Calculated properties

* Cs2KLuH6 (Fm-3m, no. 225): an estimate of Ce³⁺'s light (PBEsol ΔSCF and a learned potential's force constants, scaled to measurement) estimated Ce³⁺ 5d→4f emission energy 2.01 eV